Formula & Symmetry & System & Theory & Remark & Computed bandgap energy [eV] & experiment \\
\hline
NbTi5N6 & P-3m1, #164 & - & LDA & - & 0.00 & - \\
PbCaO2 & C2/c, #15 & - & HSE06 & - & 1.94 & - \\
ScCuZnGa & F-43m & - & r²SCAN & - & 0.00 & - \\
KBH4 & P3m1 & - & HSE06 & - & 7.47 & - \\
CsF5 & Imm2 & - & r²SCAN & - & 2.96 & - \\
AlBNAs & R3m, #160 & - & SCAN & - & 0.56 & - \\
SbFeO2F2 & C2/c & +2% biaxial strain in the (100) plane & r²SCAN & doubtful & 1.08 & - \\
Li2O & Fm-3m, #225 & - & HSE06 & - & 6.65 & band gap 8.0 eV \\
MgI2O7 & C2, #5 & - & HSE06 & - & 2.64 & - \\
Na3KCl4 & Pm-3m, #221 & - & WC & - & 4.83 & - \\
half-Heusler ScNiSb & F-43m & at 10 GPa & GW (G0W0@PBE) & - & 0.70 & ScNiSb (F-43m) at ambient pressure: band gap 0.38 eV (Arrhenius fit of resistivity) \\
Au2PdCl4 & P-1, #2 & - & HSE06 & - & 1.93 & - \\
rock-salt MgS & Fm-3m & - & GW (G0W0@PBE) & - & 4.24 & - \\
Pt2RbSe3 & R-3m, #166 & - & HSEsol & - & 1.75 & - \\
La4Ni3O12 & R-3 & - & r2SCAN+U & - & 0.06 & - \\
WAlO4 & P-1, #2 & - & HSE06 & - & 1.78 & - \\